## LiZnP (F-43m, Z = 4)
Experimental results
volume of the unit cell: 191.1 Å³, or 15.93 Å³ per atom

## MnAl2O4 (spinel, Fd-3m, Z = 8)
Experimental results
volume of the unit cell: 567 Å³, or 10.13 Å³ per atom

## Tl3AsSe3 (R3m, hexagonal axes, 21 atoms per cell)
Experimental results
volume of the unit cell: 588.9 Å³, or 28.04 Å³ per atom

## CaCO3 (Pnma, 20 atoms per cell, diffraction)
Experimental results
volume of the unit cell: 226.9 Å³, or 11.35 Å³ per atom

## BaLaCuTe3 (Pnma, Z = 4, diffraction)
Experimental results
volume of the unit cell: 782.5 Å³, or 32.60 Å³ per atom

## TlSe (TlSe type, I4/mcm, Z = 8)
Experimental results
volume of the unit cell: 453.1 Å³, or 28.32 Å³ per atom

## TmBe13 (NaZn13 type, Fm-3c, 112 atoms per cell)
Experimental results
volume of the unit cell: 1059 Å³, or 9.45 Å³ per atom

## C8H12O3 (P-1, 46 atoms per cell, 200 K, diffraction)
Experimental results
volume of the unit cell: 407.2 Å³, or 8.85 Å³ per atom